| formula | symmetry | case | functional | volume [Å³/atom] | expt. |
|---|---|---|---|---|---|
| trigonal GeO₆Pb₂ | P321 | - | r2SCAN | 12.2 | - |
| tetragonal Cu₃Ti₂ | P4/nmm | +2.4% biaxial strain in the (001) plane | HSE06 | 14.1 | unstrained Cu3Ti2 (P4/nmm): volume 13.67 Å³/atom (diffraction) |
| NiAl3 | P-1 | - | MEAM (force field) | 14.1 | - |
| rhombohedral Sn₄Ti₆Zr | R3̄m | - | PET-MAD-S 1.6 (machine-learned potential) | 19.3 | - |
| Hf8C5 | R-3m | - | r2SCAN | 15.2 | - |
| cubic ClLi₆PSe₅ | F4̄3m | - | HSE06 | 23.9 | - |
| tetragonal AgBrFr₂I₅Lu | I4mm | - | r2SCAN | 42.3 | - |
| AgLaPt | P4/nmm | - | r2SCAN+SOC | 22.7 | - |
| orthorhombic CeCuHf₂N₄ | Cmcm | - | PBEsol | 12.0 | - |
| monoclinic CoIr₂La₈Rh | P2/m | - | r2SCAN | 32.9 | - |
| orthorhombic Na₂O₇Si₂Zn₂ | Ama2 | - | r2SCAN | 12.3 | - |
| CrB-type scandium monosilicide | Cmcm | at 5 GPa | LDA | 16.5 | - |